DFT results

ZnTe2O5 (Pbcn) by r2SCAN → electron effective mass 1.20 mₑ
ZnInAlTeSe3 (P1, No. 1) by r2SCAN + SOC → intrinsic σ/τ along the most conductive axis at 900 K 0.00019 ×10¹⁸ per Ω m s, undoped σ/τ along the second-best conducting axis at 900 K 9.7e-05 ×10¹⁸ per Ω m s, relaxation-time-normalized conductivity at 900 K (undoped, third-highest principal value) 9.4e-05 ×10¹⁸ per Ω m s
Ca2Rh2Ga3Sn (Cm) by r2SCAN → density of states at the Fermi level 0.46 per eV per atom
KNb2Cl11 (P-1, No. 2) by r2SCAN+rVV10 → in-plane me* 1.5 mₑ, electron effective mass mn* (density of states) 2.8 mₑ, Nc at 300 K 1.2e+20 cm⁻³, gap to the next-higher conduction band 0.01 eV, valence-band hole effective mass 5.0 mₑ, in-plane hole mass 3.4 mₑ
La5Pd2Al (I4/mcm, No. 140) by r2SCAN → density of states at the Fermi level 0.62 per eV per atom
SrCa5SSe3Te2 (Cm, No. 8) by SevenNet-0 (machine-learned potential) → formation energy from the elements -1.90 eV/atom
BaYPd10 (Pmmm, No. 47) by r2SCAN → ωp 3.74 eV, rms Fermi velocity ⟨v_F²⟩^(1/2) 3.20 ×10⁵ m/s, ρ0 × λ 12.7 ×10⁻¹⁶ Ω m², minimum plasma frequency 2.83 eV, highest plasma frequency ωp in any direction 4.61 eV, figure of merit ρλ along the optimal transport axis 8.31 ×10⁻¹⁶ Ω m²
MgYCu3Ag (R3m, No. 160) by r2SCAN → average volume per atom 16.5 Å^3/atom
MgTi2O5 (Pmmn, No. 59) by DSH → calculated band gap 6.45 eV; vs lab value: MgTi2O5 (alloy, Cmcm): band gap 3.4 eV
Si3S4 (Cmmm, No. 65) by r2SCAN+rVV10 → density 2.06 g/cm^3, decomposition energy (negative if stable) 319 meV per atom, E_coh per atom 4.15 eV/atom, DOS at the Fermi level 0.11 per eV per atom
La4Bi2S9 (Pnma, No. 62), Bi on the S site, on the 4c site with fractional coordinates (0.44, 0.25, 0.21) by r2SCAN+rVV10 with HSE06 band edges (remark: further charges may be stable) → 0–0 transition energy for hole capture starting from charge state -1 1.07 eV, dFC (hole capture, initial charge state -1) 0.38 eV, average phonon energy for hole capture in charge state -1 24 meV, lower bound on the Huang–Rhys factor S for hole capture in charge state -1 16.1, classical nonradiative hole-trapping barrier (defect charge -1 before capture) 0.30 eV, Eem (radiative h⁺ capture, initial charge -1) 0.68 eV
KLuS2 (R-3m, No. 166), T/K = 600 by r2SCAN → phonon thermal conductivity (κph) 2.3 W m-1 K-1, isotopically pure lattice thermal conductivity 2.3 W m-1 K-1, lattice thermal conductivity at a grain size of 100 nm 1.8 W m-1 K-1, phononic thermal diffusivity 1.4 mm²/s, volumetric heat capacity at constant volume 1.65 MJ/(m³ K), Cv-weighted anharmonic phonon linewidth as % of frequency 3.9